1. orthorhombic HgSO4 (Cmcm): G₀W₀@r2SCAN one-shot GW gap E_g to which the spectrum is adjusted 3.97 eV, calculated electronic energy gap E_g in the G0W0 approximation 3.97 eV; vs measured: HgSO4 (Pmn21): band gap = 4.13 eV (298 K, UV-Vis-NIR transmittance)